Computed values

Calculations on Rb2LuBiS4 in P2/m, no. 10 (at 4 GPa) with HSE yield a calculated energy gap of 2.79 eV.
With GGA-PBEsol, we obtain for a neutral B antisite on the Si site (B_{Si}) in Ni6BSi2 in P31m, no. 157 (27-atom cell) an electronic DOS in a window of about ±0.4 eV centered on the Fermi energy of 0.534 states/eV per atom.
Calculations on InGa3Al3As7 in R3m, no. 160 with r²SCAN yield a lowest ω_opt(Γ) (< 0 if imaginary) of 34.49 cm^-1, an average κ_L at 300 K of 21.75 W/(m·K), a κ_ph(300 K) perpendicular to the c axis of 26.61 W/(m·K), a lattice thermal conductivity in the c direction at 300 K of 12.03 W/(m·K) and an isotopically pure lattice thermal conductivity κ_pure at 300 K, averaged over x, y and z of 22.00 W/(m·K).
Measurements on ScAg (Pm-3m) find a = 3.412 Å (diffraction). With GGA-PBEsol, we obtain for CsCl-type ScAg a lattice constant a of 3.382 Å.